Calculated properties

Compound	Symmetry	System	measured	Functional	Remark	Result
MgAg2TiS4	I-4	(100) face, 11.3 Å thick film	-	r²SCAN	-	surface energy 0.54 J m-2
h-BN	P6_3/mmc	-	highest zone-centre phonon 1366 cm⁻¹ (hexagonal, AA' stacking, Raman spectroscopy)	r2SCAN+rVV10	without LO-TO splitting	highest-frequency Γ mode without LO–TO splitting 1371 cm^-1
TaNb4W5	P4/mmm	neutral W vacancy (site 1 of 3), 40-atom cell	-	r²SCAN	-	electronic DOS in a window of about ±0.4 eV centered on the Fermi energy 0.754 states/eV per atom
Ba3Pd3Au2	Cmcm	-	-	r²SCAN	-	density of states at the Fermi energy including spin-orbit interaction 0.44 per eV per atom
Gd3Si5 contact on Si(001), with Hf segregation	-	-	-	r2SCAN with HSE06 band edges	this method failed its lab check; 4f levels left out	Schottky barrier Φn 0.26 eV; Schottky barrier Φp 0.86 eV
Cu2GeSe3	Cc	-	Cu2GeSe3 (tetragonal): density 5.57 g/cm³ (experimental, not X-ray)	r²SCAN	-	energy above the convex hull 12 meV per atom; atomization energy per atom 3.50 eV atom⁻¹; mass per unit volume 5.61 g/cm^3
Be2Si5N8	P-42m	(111) surface	-	r²SCAN	may be polar	surface energy 3.12 J m-2
Mg8Pd2Ga	Cm	-	-	r²SCAN	-	palladium 4d density of states at the Fermi energy per eV per palladium atom 0.077; gallium 4s density of states at the Fermi energy per eV per gallium atom 0.041; gallium 4p density of states at the Fermi energy per eV per gallium atom 0.48